Computed values

r2SCAN+U shifted to the HSE06 gap gives Ni2CoV2O8 (Cmce) a refractive index for 589 nm light polarised parallel to the a-axis of 2.38, a real part of the refractive index for E ∥ b at 589 nm of 2.34 and a refractive index along the c axis at 589 nm of 2.37.
r²SCAN predicts that a (210)-oriented surface of NbNiGe (Pnma) (nonmagnetic calculation) has a surface energy γ of 1.97 J m-2.
r2SCAN+rVV10 gives AgAs2Br (P3m1) an exfoliation energy normalised by in-plane area of 38.4 meV/Å^2, an E_exfoliation of 115 meV per atom, a vacuum level shift ΔE_vac across the layer of 2.60 eV, a layer height h from lowest to highest nucleus of 5.36 angstrom and a monolayer strain on release from the crystal of -0.6 %.
r²SCAN gives Tc3Ru (P63/mmc) a volume of 14.0 Å3/atom.
r²SCAN predicts that BaSrS6 (C2) (1 + 1 superlattice) has a volume of 27.0 Å3/atom.
r2SCAN and r2SCAN+rVV10 predicts that BiAlTeCl4 (I-4) (remark: signs depend on the cell's orientation) has a r13 of 4.24 pm/V, a r51 of 3.29 pm/V, a r41 of -1.65 pm/V and a r63 of 1.24 pm/V.
PBEsol predicts that Sr4N2HI (R-3m) has a low-frequency dielectric constant of 18.4.
r²SCAN predicts that a (312)-oriented surface of Fe6AlGe (P4/mmm) has a surface energy γ of 2.16 J m-2.
r²SCAN gives CaAl2O4 (P21/m) a Fröhlich coupling constant α for electrons of 3.57, a polaron binding energy E_pol (electron) of 327 meV, a hole Fröhlich parameter α_h of 3.74, an E_b (hole polaron) of 344 meV and an average LO phonon energy of 87 meV.
r2SCAN+U predicts that In5Np2Cl12 (C2/m) has a convex hull distance ΔE_hull of 54 meV per atom and a crystallographic density D_x of 4.41 g/cm3.
PET-MAD-S 1.6 (machine-learned potential) predicts that Ta2ZrTiN4 (Cmmm) has a K_0 of 253 GPa.
r2SCAN+D4 gives ordered Al0.8Ga0.2N (Immm) a computed band-gap energy of 3.89 eV.
r2SCAN+rVV10 predicts that a 4H SiC(11-20)/Sr2Ge(100) [Pnma] stack has an ideal work of separation (W_sep) of 1.16 J m-2, a closest atomic contact across the interface of 2.46 angstrom and an interfacial dipole of 2.91 eV.
r²SCAN gives Mg2Si2AsP3 (C2) (at 600 K) a median free path ℓ of the phonons that carry heat of 79 nm, a median heat-carrier speed of 3.6 km/s and a median lifetime of heat-carrying phonons of 20 ps.
HSE06 gives Ir4CoPtNi2 (P-4m2) (superlattice with a 2 + 2 repeat) a volume of 12.8 Å3/atom.
r2SCAN+rVV10 predicts that Ag2MnSiSe4 (Pmn21) (remark: without LO-TO splitting) has a top zone-centre optical mode of 424 cm^-1.
r²SCAN predicts that UIr2Si2 (P4/nmm) has a density of states at the Fermi level with spin-orbit coupling of 0.73 per eV per atom.
PET-OMat-S (machine-learned potential) gives K2ZnCl4 (I4/mmm) a volume of 27.9 Å3/atom. As measured, K2ZnCl4 (Pna21) has a volume of 28.69 Å³/atom (diffraction).
HSE06+SOC gives CB electrons in AgCd2AlS4 (I-42m) a thermopower at 300 K for a doping level of 1e+18 cm⁻³ of -296 μV K⁻¹, a thermopower at 300 K for a doping level of 1e+19 cm⁻³ of -123 μV K⁻¹ and a thermopower at 300 K for a doping level of 1e+20 cm⁻³ of -32 μV K⁻¹.
r²SCAN predicts that Y5Ir2O12 (C2/m) has an electron effective mass at 2° from the a axis of 14 m_e, an effective mass of electrons along the crystallographic b axis of 27 m_e and a m_e* at 2° from the ab-plane normal of 32 m_e.
r2SCAN with HSE06 band edges predicts that F on O's site in Lu3AlO6 (Cmc21) (site 8b at 0.16 0.02 0.27, in the growth that favours it most) (remark: further charges may be stable) has a defect formation energy with E_F halfway between the VBM and CBM of -0.84 eV.
r²SCAN gives ordered Sn1.5Ge0.5O3 (R3) a crystallographic density D_x of 5.27 g/cm3, a ΔE vs. competing phases of 57 meV per atom and a crystal binding energy relative to isolated atoms of 4.70 eV/atom.
LC-ωPBE predicts that PbHgSe2 (P3m1) has a computed band-gap energy of 5.12 eV.
GFN1-xTB (tight binding) predicts that PbSi5C2 (Amm2) has a volume of 17.1 Å3/atom.